First-principles data

crystal, symmetry, case, functional, remark, V/N [Å^3/atom], expt.
trigonal intermetallic Pb7Bi2, #162, biaxially strained by -0.8% in the (0001) plane, DFT (LDA), -, 28.8, -
trigonal AlBN2, #156, -, PBEsol+D3, -, 8.2, -
rhombohedral Be2CdS2Se, #160, -, PET-OMAD-S (machine-learned potential), -, 18.2, -
tetragonal La2Au4ZnGe3 (lanthanum gold zinc germanide), #115, -, DFT-r2SCAN, -, 20.8, -
tetragonal intermetallic TaPd12Ga3, #123, -, DFT-r2SCAN, -, 14.8, -
monoclinic MoTe2O7, #14, -, DFT-HSE06, -, 15.7, volume = 14.65 Å³/atom (diffraction)
monoclinic Tl2Mn2TiSe4 (thallium manganese titanium selenide), #12, -, DFT-r2SCAN, -, 24.4, -
rhombohedral intermetallic Sc4PdAu2Zn, #166, -, DFT-r2SCAN, -, 18.8, -
tetragonal ordered Hf0.2Zr0.8N, #139, -, DFT (LDA), -, 11.5, -
trigonal SnGeSi4, #156, under uniaxial strain of -0.8% in the [0001] direction, DFT-r2SCAN, -, 22.7, -
rhombohedral NaLuTe2 (sodium lutetium telluride), #166, -, MS0, -, 30.5, -
scheelite-type SmAsO4, -, -, DFT-r2SCAN, -, 12.3, -
LiEuPSe4, Ama2, -, RPBE, it relaxed far from the starting structure, 31.3, -
orthorhombic intermetallic ZrAl, #62, -, HSE12s, -, 19.3, -
γ′-Co3Ta, -, biaxially strained by +2.4% in the (111) plane, PET-MAD-S 1.6 (machine-learned potential), -, 12.1, unstrained Co3Ta (Pm-3m): volume = 12.36 Å³/atom (diffraction)
hexagonal Ti10In3Sb3 (titanium indium antimonide), #189, -, DFT-r2SCAN, -, 18.9, -